Crystal & Symmetry & System & Theory & Remark & Result & experimental value \\
\hline
Mg2 O6 Sn1 Ti1 & R3 & - & GGA-PBEsol & - & mean electronic relative permittivity 4.393; mean linear thermal expansion coefficient at 300 K 7.886 10⁻⁶/K; mean Grüneisen parameter at 300 K 1.293; heat capacity at constant pressure at 300 K 189.2 J/(mol K); entropy at 298.15 K 161.2 J/(mol K); long-wavelength refractive index (mean over directions) 2.096 & - \\
Al1 Cl6 In1 Sn1 & Pna2_1 & - & a learned potential, harmonic, at constant volume, on a structure that the potential relaxed and DFT didn't & - & harmonic heat capacity at 298 K by a learned potential 208.8 J/(mol K) & - \\
CuAl2 & Cmcm & - & PET-OMAD-S (machine-learned potential) & - & lowest optical phonon at the zone centre (negative if imaginary) 83.62 cm⁻¹; mean linear thermal expansion coefficient at 300 K 22.32 10⁻⁶/K; mean Grüneisen parameter at 300 K 2.419; heat capacity at constant pressure at 300 K 72.21 J/(mol K); entropy at 298.15 K 94.44 J/(mol K) & CuAl2 (I4/mcm): linear thermal expansion coefficient 16.1 10⁻⁶/K, heat capacity 73.56 J/(mol K) (290 to 373 K, mean over 17-100 C) \\
defect chalcopyrite HgAl2S4 & - & - & GGA-PBEsol & - & mean linear thermal expansion coefficient at 300 K 7.774 10⁻⁶/K; mean Grüneisen parameter at 300 K 0.585; heat capacity at constant pressure at 300 K 152.25 J/(mol K); entropy at 298.15 K 202.58 J/(mol K) & - \\
As1 Cd1 K1 & P6_3/mmc & element: K & r2SCAN, harmonic, at constant volume & - & harmonic heat capacity at 298 K by r2SCAN 72.6 J/(mol K) & - \\
fcc metallic lithium (Li) & - & - & GGA-PBE & - & mean linear thermal expansion coefficient at 300 K 38.98 10⁻⁶/K; heat capacity at constant pressure at 300 K 23.59 J/(mol K); entropy at 298.15 K 26.51 J/(mol K) & Li (Im-3m): linear thermal expansion coefficient 45 10⁻⁶/K (298 K), heat capacity 23.6 J/(mol K) (298.15 K); Li (bcc, Im-3m): standard entropy 6.75 cal/(mol K) \\
α-zirconium (Zr) & P6_3/mmc & - & PET-OMAD-S (machine-learned potential) & - & lowest optical phonon at the zone centre (negative if imaginary) 66.16 cm⁻¹; mean linear thermal expansion coefficient at 300 K 6.704 10⁻⁶/K; mean Grüneisen parameter at 300 K 0.981; heat capacity at constant pressure at 300 K 24.28 J/(mol K); entropy at 298.15 K 39.32 J/(mol K) & linear thermal expansion coefficient 5.78 10⁻⁶/K (hcp), Grüneisen parameter 1.09, heat capacity 26 J/(mol K) (α, hcp, 298 K), standard entropy 38.87 J/(mol K) (298 K) \\
Ni4 Pb1 Sc2 Sn1 & P4/mmm & - & PBEsol, quasi-harmonic to first order, at constant pressure & - & heat capacity at constant pressure at 300 K by PBEsol 200.0 J/(mol K) & - \\
Ba1 Nb1 O6 Ta1 & P3c1 & - & PBEsol, quasi-harmonic to first order, at constant pressure, with the electrons' part, if any & - & heat capacity at constant pressure at 300 K by PBEsol 173.7 J/(mol K) & - \\
anti-CdI2-type ditantalum carbide (Ta2C) & - & pressurized to 6 GPa & GGA-PBEsol & - & lowest optical phonon at the zone centre (negative if imaginary) 134.3 cm⁻¹; mean linear thermal expansion coefficient at 300 K 3.738 10⁻⁶/K; thermal expansion coefficient across the c axis at 300 K 3.895 10⁻⁶/K; thermal expansion coefficient along the c axis at 300 K 3.423 10⁻⁶/K; mean Grüneisen parameter at 300 K 1.366; heat capacity at constant pressure at 300 K 59.28 J/(mol K) & Ta2C (P-3m1) at ambient pressure: linear thermal expansion coefficient 7.8 10⁻⁶/K, heat capacity 60.95 J/(mol K) (298.15 K) \\
delta′-LiAl3 & Pm-3m & - & GGA-PBEsol & - & lowest optical phonon at the zone centre (negative if imaginary) 214.3 cm⁻¹; mean linear thermal expansion coefficient at 300 K 18.25 10⁻⁶/K; mean Grüneisen parameter at 300 K 1.579; heat capacity at constant pressure at 300 K 91.96 J/(mol K); entropy at 298.15 K 97.72 J/(mol K) & - \\
strontium silicofluoride (SrSiF6) & R-3m & - & PBEsol, quasi-harmonic to first order, at constant pressure & - & heat capacity at constant pressure at 300 K by PBEsol 161.6 J/(mol K) & - \\
Mo5GaGe2 & I4/mcm & - & PBEsol, quasi-harmonic to first order, at constant pressure, with the electrons' part, if any & - & heat capacity at constant pressure at 300 K by PBEsol 192.0 J/(mol K) & - \\
Bi2 Ru1 Zr6 & P-62m & element: Ru & PBEsol, harmonic, at constant volume & - & harmonic heat capacity at 298 K by PBEsol 216.0 J/(mol K) & - \\
In2 Na2 S3 Se1 & Cm & - & GGA-PBEsol & - & mean electronic relative permittivity 6.397; mean linear thermal expansion coefficient at 300 K 19.15 10⁻⁶/K; mean Grüneisen parameter at 300 K 1.494; heat capacity at constant pressure at 300 K 193.60 J/(mol K); entropy at 298.15 K 276.56 J/(mol K); long-wavelength refractive index (mean over directions) 2.529 & - \\
Ba2 Cl1 N1 & R-3m & - & GGA-PBEsol & - & lowest optical phonon at the zone centre (negative if imaginary) 67.28 cm⁻¹; mean linear thermal expansion coefficient at 300 K 16.18 10⁻⁶/K; thermal expansion coefficient across the c axis at 300 K 16.39 10⁻⁶/K; thermal expansion coefficient along the c axis at 300 K 15.76 10⁻⁶/K; mean Grüneisen parameter at 300 K 1.516; heat capacity at constant pressure at 300 K 97.52 J/(mol K) & - \\
B2 Ga1 Mo2 & Cmmm & - & a learned potential, quasi-harmonic to first order, at constant pressure, on a structure that the potential relaxed and DFT didn't & - & heat capacity at constant pressure at 300 K by a learned potential 98.5 J/(mol K) & - \\
gold (Au) & - & pressurized to 3 GPa & GGA-PBEsol & - & mean linear thermal expansion coefficient at 300 K 12.75 10⁻⁶/K; mean Grüneisen parameter at 300 K 3.024; heat capacity at constant pressure at 300 K 25.50 J/(mol K); entropy at 298.15 K 46.64 J/(mol K) & Au (Fm-3m) at ambient pressure: linear thermal expansion coefficient 14.2 10⁻⁶/K (298 K, CRC Handbook value), Grüneisen parameter 2.97, standard entropy 11.4 cal/(mol K) (298 K, third-law calorimetry); Au (fcc, Fm-3m) at ambient pressure: heat capacity 25.5 J/(mol K) (293 K) \\
zinc-blende AlAs & F-43m & - & GGA-PBEsol & - & mean linear thermal expansion coefficient at 300 K 3.898 10⁻⁶/K; mean Grüneisen parameter at 300 K 0.529; heat capacity at constant pressure at 300 K 44.24 J/(mol K); entropy at 298.15 K 55.34 J/(mol K) & linear thermal expansion coefficient 5.2 10⁻⁶/K (sphalerite, 300 to 1100 K, mean, from lattice parameter data), Grüneisen parameter 0.66 (high-temperature value, thermal expansion), heat capacity 46 J/(mol K) (single crystal), standard entropy 60.2 J/(mol K) (cubic, 298 K) \\
rock-salt CsH & Fm-3m & - & DFT-LDA & doubtful & mean linear thermal expansion coefficient at 300 K 23.98 10⁻⁶/K; mean Grüneisen parameter at 300 K 0.748; heat capacity at constant pressure at 300 K 39.34 J/(mol K); entropy at 298.15 K 70.66 J/(mol K) & heat capacity 40.6 J/(mol K) (298 K) \\
La4 Rh3 & I-43d & - & a learned potential, quasi-harmonic to first order, at constant pressure, on a structure that the potential relaxed and DFT didn't & - & heat capacity at constant pressure at 300 K by a learned potential 174.3 J/(mol K) & - \\
Cu4 Mg5 Na2 & I4/mmm & element: Na & a learned potential, harmonic, on a structure that the potential relaxed and DFT didn't & - & ratio of the lowest phonon gap's upper edge to its lower (1 if there is no gap) by a learned potential 1; zero-point energy by a learned potential 29.0 meV per atom; vibrational entropy at 298 K by a learned potential 395 J/(mol K); mean frequency of Na's vibrations by a learned potential 118 cm⁻¹ & - \\
CsVWO6 & P1 & - & a learned potential, harmonic, at constant volume, on a structure that the potential relaxed and DFT didn't & - & harmonic heat capacity at 298 K by a learned potential 167.4 J/(mol K) & - \\
Ba1 Mg2 Sb2 & P-3m1 & - & PET-OMAD-S (machine-learned potential) & - & lowest optical phonon at the zone centre (negative if imaginary) 70.34 cm⁻¹; mean linear thermal expansion coefficient at 300 K 13.92 10⁻⁶/K; thermal expansion coefficient across the c axis at 300 K 4.261 10⁻⁶/K; thermal expansion coefficient along the c axis at 300 K 33.22 10⁻⁶/K; mean Grüneisen parameter at 300 K 1.236; heat capacity at constant pressure at 300 K 121.40 J/(mol K) & - \\
Nb1 Os1 Sn1 & F-43m & - & PBEsol, quasi-harmonic to first order, at constant pressure & - & heat capacity at constant pressure at 300 K by PBEsol 75.0 J/(mol K) & - \\
Cl3 Ge1 Li1 & P6_3 & - & r2SCAN, harmonic & - & zero-point energy by r2SCAN 28.9 meV per atom; vibrational entropy at 298 K by r2SCAN 186.5 J/(mol K); harmonic heat capacity at 298 K by r2SCAN 117.5 J/(mol K) & - \\
Ga1 In1 N2 & R-3m & - & PET-OMAD-S (machine-learned potential) & - & lowest optical phonon at the zone centre (negative if imaginary) 129.5 cm⁻¹; mean linear thermal expansion coefficient at 300 K 13.38 10⁻⁶/K; thermal expansion coefficient across the c axis at 300 K 17.27 10⁻⁶/K; thermal expansion coefficient along the c axis at 300 K 5.604 10⁻⁶/K; mean Grüneisen parameter at 300 K 2.471; heat capacity at constant pressure at 300 K 86.36 J/(mol K) & - \\
H6 Li1 Mg1 Ni1 & F-43m & - & PET-MAD, harmonic (on a structure that the potential relaxed and DFT didn't) & - & ratio of the lowest phonon gap's upper edge to its lower (1 if there is no gap) by a learned potential 1.17; zero-point energy by a learned potential 149.0 meV per atom; vibrational entropy at 298 K by a learned potential 92.7 J/(mol K); harmonic heat capacity at 298 K by a learned potential 104.4 J/(mol K) & - \\
B1 La1 Si2 Tc2 & P4/mmm & - & PBEsol, quasi-harmonic to first order, at constant pressure, with the electrons' part, if any & - & heat capacity at constant pressure at 300 K by PBEsol 130.2 J/(mol K) & - \\
Ni3VS4 & C2/m & double counting: fixed, kelvin: 600 & PBEsol+DMFT at 600 K with a fixed double counting & - & magnetic ions' share of the states at the poorer edge of the gap by DMFT, taken as 0 if there is no gap or a wide band sets it 0.0 %; electronic heat capacity coefficient by DMFT 57.6 mJ/(mol K²) & - \\
antiperovskite Sc3InC & Pm-3m & - & GGA-PBEsol & - & mean linear thermal expansion coefficient at 300 K 7.973 10⁻⁶/K; mean Grüneisen parameter at 300 K 1.272; heat capacity at constant pressure at 300 K 110.25 J/(mol K); entropy at 298.15 K 130.95 J/(mol K) & - \\
Pd1 Pr1 Zn4 & P-6m2 & - & PBEsol, harmonic & - & ratio of the lowest phonon gap's upper edge to its lower (1 if there is no gap) by PBEsol 1; zero-point energy by PBEsol 23.6 meV per atom; vibrational entropy at 298 K by PBEsol 238.8 J/(mol K) & - \\